compound	space group	system	method	remark	ΔEf [eV per atom]	expt.
RbCdZrF7	Cmcm	-	r2SCAN	-	-3.44	-
Zr4CuAs	P4/mcc, No. 124	-	r2SCAN	-	-0.55	-
Mg4S2SeTe	I-42m, No. 121	-	LDA	-	-1.18	-
LiAlS2	I-42d, No. 122	-	PET-MAD-S 1.6+D3(BJ) (machine-learned potential)	-	-1.55	-
MgTiNiCu	F-43m, No. 216	-	HSE06	doubtful: it includes the strain energy of another functional's geometry	-0.13	-
Pb2AlNbO6	I4/m, No. 87	-	RPA@r2SCAN	doubtful: it includes the strain energy of another functional's geometry	-2.36	-
LiMgGa10O16	C2221, No. 20	-	r2SCAN	-	-2.13	-
Li2PbNpBr8	P-1, No. 2	-	r2SCAN+U	-	-1.50	-
Mg0.5Zn0.5WO4	P2/c, No. 13	randomly mixed alloy	r2SCAN	-	-2.40	-
Mn6SnPo4	I4/mmm, No. 139	-	r2SCAN+rVV10	-	-0.22	-
V4As3	Cmcm, No. 63	spin polarization neglected	r2SCAN	-	-0.55	-
Cd3SnS4	P4/mmm, No. 123	-	PBEsol	-	-0.51	-
V3PtN	Pm-3m, No. 221	-	r2SCAN	-	-0.93	-
L12 Pt3Sn	-	-	PET-OMat-S (machine-learned potential)	-	-0.38	formation enthalpy -200.8 kJ/mol (298 K, direct calorimetry)
BaZn3Si	R3m, No. 160	-	r2SCAN+SOC	-	-0.07	-
Au3AgIn3Sn2	C2221	-	r2SCAN	-	-0.18	-
Ba2IF3	P-3m1, No. 164	-	r2SCAN	-	-3.67	-
NaAl11O17	P63/mmc, No. 194	-	BEEF-vdW	-	-2.97	-
Li4MnW3O12	P2, No. 3	-	r2SCAN+U	-	-2.28	-
Y2Cr3O12	Pba2	-	r2SCAN	-	-2.49	-
PbSe3	P21/m, No. 11	-	r2SCAN+rVV10	-	-0.25	-
SnSTe	P63mc, No. 186	-	HSE06	doubtful: it includes the strain energy of another functional's geometry	-0.12	-
NdP3O9	C2221, No. 20	-	r2SCAN+rVV10	-	-2.75	-
AuAgCu6In4	P3m1, No. 156	-	mBEEF	-	0.01	-
LaIr2Al9	I41/amd, No. 141	-	r2SCAN	-	-0.64	-
Na2ZnGe	Cmcm	-	r2SCAN	-	-0.20	-
Pd3B	P6322, No. 182	-	r2SCAN	-	-0.25	-
CeMgV2O8	C2/m	-	HSE06	-	-2.76	-
LaYAuGa	F-43m, No. 216	-	r2SCAN	-	-0.72	-
CaPt3P	I4mm, No. 107	-	BEEF-vdW	-	-0.82	-
SrMg3SnN4	P42/m, No. 84	-	r2SCANh	-	-0.77	-
Ti4RuPtSi4	C2/m, No. 12	-	r2SCAN	-	-0.82	-